Simulation summary

When orthorhombic FrAgS in Cmcm is calculated with r2SCAN+rVV10 shifted to the HSE06 gap, the refractive index at 589 nm (along a) is 2.04, the refractive index at 589 nm (along b) is 2.24 and the refractive index at 589 nm (along c) is 2.29.
We ran r2SCAN on tetragonal TaNi₂Au in I-4m2 and found that its interband ε2 (0.5 eV) is 29, its interband ε2 (0.75 eV) is 23, its interband ε2 (1 eV) is 18, its interband ε2 (1.25 eV) is 19, its interband ε2 (1.5 eV) is 23 and its interband ε2 (2 eV) is 27.
When monoclinic BaCaLaF₇ in P2₁/c (nonmagnetic calculation) is calculated with r2SCAN+U, the theoretical least direct gap is 6.94 eV.
We ran r2SCAN+U on the (100) surface plane of monoclinic Cu₂Fe₂Ge₄O₁₃ in P2₁/m (terminated by O over a half-occupied layer of Ge, 2 O, a half-occupied layer of Ge, a half-occupied layer of Ge and Ge, from the bulk band edges) and found that its surface electron affinity is 5.33 eV.
We ran r2SCAN on orthorhombic V₁₂Au₃Si in Pmmm and found that its field gradient Vzz (Si) is -1.22 ×10²¹ V/m² and its field gradient's asymmetry (Si) is 0.48.
We ran r2SCAN on the (110) surface plane of tetragonal MgInSnBi in P4mm (7.3 Å thin film) and found that its mean distance to the nearest neighbour is 3.118 Å, its distance between the film's outermost nuclei is 4.959 Å and its shortest distance between two atoms is 3.031 Å.
We ran r2SCAN on hexagonal LaHPo in P-6m2 and found that its nearest neighbours (La–H) is 2.48 Å and its nearest neighbours (H–Po) is 3.37 Å.
When Ag2Pd2SbAs in P4mm is calculated with SevenNet-l3i5 (machine-learned potential), the volume is 18.6 Å³/atom.
When cubic ordered Hf₀.₅Zr₀.₅Mn₂ in F-43m is calculated with r2SCAN (remark: doubtful), the energy of formation is -0.02 eV/atom.
When trigonal BaSrZn₂SnSi in P3m1 is calculated with r2SCAN, the bulk modulus is 46 GPa.
When monoclinic Sc₂HfZrAs₄ in P2/m is calculated with r2SCAN, the nearest neighbours (Hf–As) is 2.71 Å, the nearest neighbours (Sc–As) is 2.71 Å and the nearest neighbours (Zr–As) is 2.73 Å.
When orthorhombic RbCuHfTe₃ in Cmcm is calculated with HSE06, the energy of formation is -0.93 eV/atom.
We ran r2SCAN on orthorhombic SrZn₂AlGe in Imm2 and found that its states at the Fermi level is 0.22 per eV per atom.
When tetragonal CuFePb in P4/nmm is calculated with PET-OMat-S (machine-learned potential) (remark: without LO-TO splitting), the top optical phonon is 206 cm-1.
We ran r2SCAN+rVV10 on tetragonal PbSn₄Te₅ in I4/mmm and found that its volume is 32.2 Å³/atom.
We ran r2SCAN+U on rhombohedral Ni₃Fe₂Sb(PO₄)₆ in R3 and found that its mean Bader charge (Ni) is 1.50 e, its mean Bader charge (Fe) is 2.04 e, its mean Bader charge (Sb) is 3.23 e, its mean Bader charge (P) is 3.89 e and its mean Bader charge (O) is -1.46 e.
We ran r2SCAN on orthorhombic PbTiO₃ (PTO) in Imma and found that its energy above hull is 29 meV/atom, its cohesive energy is 5.72 eV/atom, its density is 8.26 g/cm³ and its formation energy with spin-orbit coupling is -2.445 eV/atom. As measured, PbTiO3 (tetragonal, P4mm) has a density of 7.94 g/cm³ (calculated from crystal structure). As measured, PbTiO3 (P4mm) has a formation enthalpy of -1191 kJ/mol (single crystal, 298 K, Knudsen effusion mass spectrometry with DSC heat capacities).
When the (010) surface plane of orthorhombic Ba₄ZnGaN₄ in Cmmm is calculated with r2SCAN+rVV10, the surface energy is 0.65 J/m2.
When rhombohedral Cu₂Cr₃GeS₈ in R-3m is calculated with r2SCAN, the rms displacement along one axis at 0 K (Cu) is 0.046 Å, the rms displacement along one axis at 0 K (Cr) is 0.042 Å, the rms displacement along one axis at 0 K (Ge) is 0.042 Å and the rms displacement along one axis at 0 K (S) is 0.047 Å.
When monoclinic Rb₂PrSmSe₄ in P2/m is calculated with r2SCAN+rVV10, the mean electron mass is 0.56 m_e.
When monoclinic KInS₂ in C2/c is calculated with SCAN, the lattice constant a is 11.041 Å, the lattice constant b is 11.041 Å, the lattice constant c is 14.991 Å and the cell angle β is 100.65 degrees.
We ran HSE06 on La substituting for Y (La(Y)) in a-Y₂O₃ (avg. over sites) (remark: this method missed its lab check; a learned potential made the glass; only 2 of 6 sites gave a value) and found that its vertical level above valence band (charge +1 to 0) is 2.34 eV and its vertical level below conduction band (charge +1 to 0) is 2.81 eV.
We ran HISS on trigonal In₆PAs₄Sb in P3m1 and found that its theoretical band gap is 0.36 eV.
We ran r2SCAN+U on trigonal Sr₃Fe₂SnO₉ in P-3m1 and found that its log moment slope with log volume is 0.33 and its hydrostatic bulk modulus is 158 GPa.